Calculations on monoclinic Ca3Ag4Al2 (C2/m) with DFT-r2SCAN yield a Ca 3d projected DOS at the Fermi level (states/eV per Ca atom) of 0.46, an Ag 4d projected DOS at the Fermi level (states/eV per Ag atom) of 0.049 and an Al 3p projected DOS at the Fermi level (states/eV per Al atom) of 0.88. With DFT-r2SCAN, we obtain for tetragonal AgInGeO4 (I-4) a lowest optical phonon frequency at Γ (imaginary shown as negative) of 54.59 cm-1. With r²SCAN+rVV10 with HSE06 band edges, we obtain for Fm-3m Ir(111) on P42/mnm ZnF2(101) (remark: this method failed a lab check: a barrier's change between two metals on one substrate) a Schottky barrier to the conduction band of 2.40 eV and a Schottky barrier to the valence band of 3.75 eV. With DFT-r2SCAN, we obtain for tetragonal Ti4Mn3Co (P4/mmm) a TC of 547 K, a TMF of 773 K and a Weiss temperature θW of 730 K. With DFT-PBEsol, we obtain for M-type LuTaO4 (C2/c) (-0.5% uniaxial strain along [001]) a lowest optical phonon frequency at Γ (imaginary shown as negative) of 102.7 cm-1, an average high-frequency dielectric constant of 4.821 and a n∞ (orientational average) of 2.196. Measurements on unstrained LuTaO4 (M'-type fergusonite, P2/a, P2/c) find an electronic permittivity of 4.18 (ceramic, 300 K, infrared reflectivity fit). With DFT-r2SCAN, we obtain for orthorhombic LiBC2O4F2 (Cmcm) a splitting of the top two valence bands of 0.00 eV. With derived from DFT (r²SCAN), we obtain for monoclinic CuCdGaS3 (Cm) a r²SCAN bandgap before the G₀W₀ correction of 0.61 eV. With DFT-r2SCAN, we obtain for nepheline (KNa3Al4Si4O16) a splitting of the top two valence bands of 0.00 eV.